DFT results

Task: estimate the r2SCAN meta-GGA result for tetragonal intermetallic Y₁₂Ru₃In₂ [I4/mmm].
Answer: logarithmic volume derivative of the magnetic moment 4.71 and modulus of hydrostatic compression 55.5 GPa

Q: What does r2SCAN-L give for cubic intermetallic Mn₃Ga [Fm3̄m]?
A: The net magnetization is 0.00 μ_B/atom.
Measurements on Mn3Ga (cubic D0_3, Fm-3m) find a saturation moment per atom of 0.133 μB (film, 300 K, on V-buffered MgO, possible atomic disorder).

Q: What does rMS-RPBEl give for cubic barium magnesium manganese oxide (Ba₂MgMnO₆) [Fm3̄m]?
A: The net magnetization is 0.10 μ_B/atom.

Q: What does HSE06+SOC give for triclinic Ge4 S3 Se1 [P1̄]?
A: The S (undoped, 900 K) is -423 μV K⁻¹.

Task: estimate the r2SCAN meta-GGA result for Ta3V2W4 [P-3m1].
Answer: interband imaginary permittivity ε″ at 0.5 eV 85, interband imaginary permittivity ε″ at 0.75 eV 39, interband imaginary permittivity ε″ at 1 eV 25, interband imaginary permittivity ε″ at 1.25 eV 21, interband imaginary permittivity ε″ at 1.5 eV 23 and interband imaginary permittivity ε″ at 2 eV 24

Task: estimate the r2SCAN+rVV10 result for SrPdBi [Pnma].
Answer: Sr 4d partial density of states at the Fermi level per eV per Sr atom 0.40, Pd 4d partial density of states at the Fermi level per eV per Pd atom 0.42, Bi 6s partial density of states at the Fermi level per eV per Bi atom 0.035 and Bi 6p partial density of states at the Fermi level per eV per Bi atom 0.72

Task: estimate the r2SCAN meta-GGA result for tetragonal intermetallic Y₂ScPd [P4/mmm].
Answer: bandwidth of hyperbolic dispersion 0.00 eV and ⟨ε2^inter⟩ (800–2500 nm) 28

Q: What does r2SCAN meta-GGA give for tetragonal zirconium copper silicide (ZrCu₂Si₂) [I4/mmm]?
A: The plasma frequency anisotropy ωp,mid/ωp,max along the principal axes is 1, the total solar absorptance of a smooth, flat surface is 43 %, the visible light transmission (VLT) at 10 nm film thickness is 21 %, the −Re(ε)/Im(ε) at a wavelength of 633 nm is 0.00, the power reflection coefficient at 633 nm is 55 % and the reflectance contrast between polarisations at 633 nm is 4 points.

Task: estimate the r2SCAN+U result for monoclinic Ge2 Mg1 Ni1 O6 [C2/c] (remark: without LO-TO splitting).
Answer: maximum zone-center phonon frequency (no LO-TO splitting) 840 1/cm

Q: What does HSE06 hybrid DFT give for Au4ICl3 [Cmm2]?
A: The calculated smallest direct band-gap energy Eg,dir is 2.52 eV, the calculated band gap in the presence of spin-orbit coupling is 2.45 eV and the calculated smallest direct gap including spin–orbit coupling (SOC) is 2.45 eV.

Q: What does DFT-LDA give for A15 Ti₃Ir?
A: The longitudinal wave velocity vl is 4.69 km/s, the shear-wave speed is 1.12 km/s and the θ_Debye is 153 K.
Experimentally, Ti3Ir (Pm-3n) has a Debye temperature of 238 K (calorimetric, specific heat).

Task: estimate the HSE06 hybrid DFT result for orthorhombic rubidium potassium sodium chloride (RbK₂NaCl₄) [Cmcm].
Answer: calculated smallest direct band-gap energy Eg,dir 6.10 eV and calculated band gap in the presence of spin-orbit coupling 6.08 eV

Q: What does r2SCAN+rVV10 give for monoclinic Ba2 Ge1 Po2 S2 [P2₁/m]?
A: The electric field gradient Vzz at Ge is -1.61 ×10²¹ V/m², the Ge-site field-gradient asymmetry parameter is 0.58, the magnitude of the Ge quadrupole coupling constant is 7.62 MHz, the highest pure quadrupole resonance frequency of germanium is 1.24 MHz, the electric field gradient Vzz at S is 12.9 ×10²¹ V/m² and the S-site field-gradient asymmetry parameter is 0.06.

Task: estimate the r2SCAN shifted to the HSE06 gap result for monoclinic wolframite-type CuWO₄.
Answer: n∞ 2.29, high-frequency dielectric constant ε∞ 5.27, optical constant n at 589 nm 2.39, Δn(λ → ∞) 0.208, optical birefringence at 589 nm 0.255 and Abbe's number 18
Experiment gives CuWO4 (P-1) an electronic permittivity of 4.5 (along c, fit to index dispersion from interference fringes).

Task: estimate the DFT (PBEsol) result for orthorhombic scandium tungsten nitride (ScWN₃) [Ama2].
Answer: min. optical phonon freq. at Γ (imag. as negative) 86.80 1/cm, average ε∞ 8.825 and orientationally averaged refractive index in the long-wavelength limit 2.971

Q: What does r2SCAN+rVV10 give for amorphous Te-S-Ge (35 at.% S and 15 at.% Ge, balance Te) (remark: a learned potential made the glass; the alloy has partly unmixed; its conductivities tend to be high)?
A: The Cahill-Pohl minimum thermal conductivity at 300 K is 0.26 W/(m·K), the Cahill–Pohl κ_min in the high-temperature limit is 0.27 W/(m·K), the longitudinal wave velocity is 2.30 km/s and the shear wave speed is 1.26 km/s.

Task: estimate the r2SCAN+rVV10 result for K3HSe2O8 [C2/c].
Answer: net magnetization 0.00 μ_B/atom

Task: estimate the MS2 result for CoAuIn3 [P3m1] (at 9 GPa).
Answer: volume per atom 17.9 A^3/atom

Q: What does TASK give for substitutional bismuth on the selenium site (next to 3 Mo) in orthorhombic Mo3 S4 Se4 W1 [Pmm2] (substitution level 1/8)?
A: The net magnetic moment of the simulation cell (spin only) is 1.005 μ_B and the largest local magnetic moment (spin contribution) is 0.184 μ_B.

Q: What does r2SCAN+rVV10 give for tetragonal barium oxide (Ba₁₀O₉) [P4/mmm]?
A: The density is 5.96 g cm⁻³, the decomposition energy ΔEd (compound minus competing phases) is 26 meV per atom, the atomization energy per atom is 5.18 eV per atom and the total DOS at the Fermi energy is 0.21 per eV per atom.

Task: estimate the PBE+D3 result for L21 Ni₂HfGa.
Answer: volume per atom 13.7 A^3/atom
When it is measured, the volume is 13.81 Å³/atom (diffraction).

Q: What does r2SCAN meta-GGA give for tetragonal intermetallic ScRuPtSn [I4̄m2] (remark: metallic, and in good metals electrons carry most of the heat)?
A: The electronic part of the thermal conductivity at 300 K derived from the electrical resistivity via the W–F law is 62 W/(m·K), the Pugh's ratio B/G is 2.08, the vl is 5.04 km/s, the sound velocity vT (shear mode) is 2.73 km/s, the Debye velocity is 3.05 km/s, the θ_Debye is 355 K and the theoretical minimum κL is 0.89 W/(m·K).

Q: What does r2SCAN meta-GGA give for rhombohedral Ge1 Si3 Sn6 [R3m] (uniaxial strain ∥ [112̄0]: -0.5%)?
A: The min. optical phonon freq. at Γ (imag. as negative) is 32.10 1/cm.

Q: What does r2SCAN+rVV10 give for orthorhombic barium rhodium antimonide (BaRhSb₂) [Cmcm]?
A: The intraband plasma frequency is 3.57 eV, the RMS Fermi velocity is 5.54 ×10⁵ m/s, the electrical resistivity times electron MFP is 23.0 ×10⁻¹⁶ Ω m², the minimum plasma frequency is 2.65 eV, the maximum plasma energy ħω_p is 4.43 eV and the ρ × λ (best axis) is 16.0 ×10⁻¹⁶ Ω m².

Task: estimate the r2SCAN meta-GGA result for Dion–Jacobson layered perovskite RbCa₂Nb₃O₁₀.
Answer: formation energy per atom -3.01 eV per atom

Task: estimate the TPSS result for SiC [C2/m] (-3.6% uniaxial strain along [100], other dimensions held).
Answer: strain energy per atom 19.70 meV per atom and stress along the uniaxial loading direction (positive for tension) -16.30 GPa

Task: estimate the r2SCAN meta-GGA result for a (011) slab of orthorhombic lanthanum rhodium silicide (LaRh₅Si₂) [Immm] (outermost layer half a layer of La, subsurface Rh).
Answer: outward shift δz of outer La atoms with respect to mid-slab -0.48 Å

Q: What does r2SCAN+rVV10 give for triclinic Ce(H₂PO₂)₃·H₂O [P1̄]?
A: The net magnetization is 0.05 μ_B/atom.

Task: estimate the DFT-LDA result for trigonal rubidium lithium zinc fluoride (RbLiZnF₆) [P312] (uniaxial strain ∥ [0001]: -1.5%).
Answer: min. optical phonon freq. at Γ (imag. as negative) -36.35 1/cm

Task: estimate the r2SCAN+U result for rhombohedral Ni2 O6 Sb1 Tl1 [R3].
Answer: volume per atom 11.4 A^3/atom

Q: What does r2SCAN meta-GGA give for Cu2ZnSiTe2S2 [Fmm2] (at 300 K)?
A: The lattice contribution to the thermal conductivity is 5.0 W/(m·K), the lattice thermal conductivity without isotope scattering is 5.1 W/(m·K), the phonon thermal conductivity κph in grains of size 100 nm is 2.5 W/(m·K), the lattice thermal diffusivity is 2.9 mm²/s, the CV per unit volume is 1.73 MJ/(m³ K) and the heat-capacity-weighted anharmonic linewidth (% of frequency) is 2.8.

Q: What does r2SCAN+U+rVV10 give for trigonal lead vanadium chloride (PbV₂Cl₆) [P3̄1m]?
A: The minimum vanadium–chlorine bond distance d_min is 2.49 Å and the minimum lead–chlorine bond distance d_min is 2.89 Å.